Calculated properties

compound; space group; system; method; K_0 [GPa]; observed
AlZnAuCu; F-43m; -; DFT-r2SCAN; 140; -
Al2CdTe4; P-42m; lattice parameters set to ZnAl2Te4 values; DFT-HSE06; 43; -
VTaB2; Amm2; -; DFT-r2SCAN; 290; -
cerium(III) vanadate; I41/amd; -; vdW-DF3-opt2; 118; bulk modulus = 112 GPa (powder, high-pressure XRD)
ilmenite-type magnesium metastannate; R-3; -; DFT-r2SCAN; 160; -
ScN3O9; P21/c; -; r2SCAN+rVV10; 31; -
In3Hg2Ag3Te8; P-4; -; r2SCAN+rVV10; 43; -
InBa2KBr6; R3; -; MACE-MPA-0 (machine-learned potential); 16; -
TlLiO; Pmmn; -; DFT-PBEsol; 33; -
molybdenum monophosphide; Pnma; -; DFT-r2SCAN; 202; MoP (WC-type hexagonal, P-6m2): bulk modulus = 213 GPa (powder, 300 K, high-pressure synchrotron XRD)
Al2In3Sr3; Cmcm; -; DFT-r2SCAN; 40; -
PtSnS4; R-3m; -; r2SCAN+rVV10; 43; -